DFT results

Crystal; Space group; System; Theory; Remark; Result; expt.
calcium selenide (CaSe₂); No. 15; -; r2SCAN+rVV10 shifted to the HSE06 gap; -; "static refractive index n(0) 3.17; optical dielectric constant 10.1; real part of the complex refractive index at 589 nm 4.12; long-wavelength birefringence 1.944; refractive-index anisotropy at 589 nm 3.715; direct optical absorption onset E_onset at 1 μm⁻¹ 1.43 eV"; -
LaRhIrGa₂ intermetallic; No. 119; -; DFT (r2SCAN); -; "Im ε_inter at ħω = 3 eV 11; Im ε_inter at ħω = 5 eV 8.4"; -
La₃NS₃; No. 62; at 300 K; DFT (r2SCAN); -; "median phonon group velocity (heat-carrying modes, κ_max direction) 1.6 km/s; median relaxation time of heat-carrying phonons along the highest-κ direction 6.3 ps"; -
zinc gallium aluminum sulfide (ZnGaAlS₄); No. 82; -; r2SCAN shifted to the HSE06 gap; -; "static refractive index n(0) 2.26; optical dielectric constant 5.11; real part of the complex refractive index at 589 nm 2.34; long-wavelength birefringence 0.000; refractive-index anisotropy at 589 nm 0.002; V-number 21"; -
Ba₂Y(CO₃)₂F₃; No. 60; vacancy on the fluorine sublattice, site 4c at 0 0.1 0.25; hybrid DFT (HSE06); further charges may be stable; "trap level E_t − E_v (+1/0) 5.41 eV; trap depth E_c − E_t (+1/0) 1.95 eV; trap level E_t − E_v (0/-1) 6.07 eV; trap depth E_c − E_t (0/-1) 1.30 eV"; -
Mg₃MnNi₂ intermetallic; No. 227; -; DFT (r2SCAN); -; "crystal density 4.33 g/cc; E_compound − E_competing phases -11 meV/atom; cohesive energy of the solid 3.11 eV/atom; DOS at the Fermi level 0.55 per eV per atom"; -
TiW intermetallic; No. 65; -; DFT (r2SCAN); -; net magnetization 0.00 Bohr magnetons per atom; -
Ti3Mo2; R-3m; +2% biaxial strain in the (0001) plane; MACE-MPA-0 (machine-learned potential); -; "elastic strain energy 9.840 meV/atom; average in-plane stress (tensile positive) 4.975 GPa"; -
Be₂SnGeP₄; No. 82; -; DFT (r2SCAN); signs depend on the cell's orientation; "linear electro-optic coefficient r63 -1.22 pm/V; linear electro-optic coefficient r41 -0.93 pm/V; linear electro-optic coefficient r51 0.22 pm/V; linear electro-optic coefficient r13 0.13 pm/V"; -
Cs₂SiF₆; No. 225; -; DFT (r2SCAN); without LO-TO splitting; highest optical phonon frequency at Γ 718 1/cm; highest zone-centre phonon = 723 cm⁻¹ (powder, infrared absorption in Nujol mull)
YTiTaO6; P-31c; -; hybrid DFT (HSE06); -; "optical dielectric constant 4.29; index of refraction 2.07; Δn 0.240; reflectance in the transparent region below the gap 0.122; α_e 14.0 Å³ per formula unit"; -
SrMnAsO₆; No. 149; -; r2SCAN+U; -; formation energy per atom -1.96 eV/atom; -
BiInSe3; Pnma; -; r2SCAN+rVV10; -; "shear modulus 15.5 GPa; elastic modulus 40.5 GPa; Poisson's ratio ν 0.31; crystal density 6.81 g/cc; bulk modulus (K) 35.2 GPa; universal anisotropy index A^U 0.80"; -
FeIrAl₂ intermetallic; No. 139; (301) surface plane; DFT (r2SCAN); -; specific surface energy 2.16 J m-2; -
GeSb₂Se₂Te₂; No. 166; -2% biaxial strain in the (10-10) plane; DFT (r2SCAN); without LO-TO splitting; highest optical phonon frequency at Γ 177 1/cm; -
niobium sulfide (NbS); No. 187; -; WC; -; density of states N(E) averaged over approximately E_F ± 0.4 eV 0.620 states/eV per atom; -
Rb4OsO4; I4/m; -; DFT (r2SCAN); -; "E above hull 0.0 meV/atom; cohesive energy of the solid 3.91 eV/atom; crystal density 5.29 g/cc; formation energy with SOC -1.412 eV/atom"; -
tantalum aluminum silicide (TaAlSi); No. 43; -; DFT (r2SCAN); -; "plasma energy ħω_p 4.41 eV; rms band velocity at the Fermi level 6.26 ×10⁵ m/s; ρ·λ 17.0 ×10⁻¹⁶ Ω m²; plasma frequency along the direction where it is lowest 4.36 eV; largest principal value of ω_p 4.50 eV; ρ × λ (best axis) 16.7 ×10⁻¹⁶ Ω m²"; -
Mg₅Au₄Sn intermetallic; No. 123; -; DFT (r2SCAN); -; V/N 18.7 Å^3/atom; -
NASICON-type CaTi₄(PO₄)₆; -; at 300 K; DFT (r2SCAN); -; cubic anharmonic force as a percentage of the harmonic force at classical thermal displacements 13; -
Mg₃Ni₂Pd intermetallic; No. 123; -; DFT (r2SCAN); -; "reflection dip wavelength λ_dip 480 nm; dip reflectivity R_dip 50 %"; -
Na2Ni2Mo3O12; C2/c; -; r2SCAN+U; -; lowest antisite pair formation energy 0.66 eV; -
cobalt palladium selenide (Co₂PdSe₄); No. 12; -; DFT (r2SCAN); -; "EFG tensor eigenvalue V_zz for Co 1.59 ×10²¹ V/m²; EFG asymmetry parameter η at the Co site 0.54; Co quadrupolar coupling constant C_Q (absolute value) 16.2 MHz; maximum cobalt nuclear quadrupole resonance (NQR) frequency 3.36 MHz"; -
orthorhombic YAlO₃; -; +1.2% uniaxial strain along [100]; DFT-PBEsol; without LO-TO splitting; highest optical phonon frequency at Γ 708 1/cm; -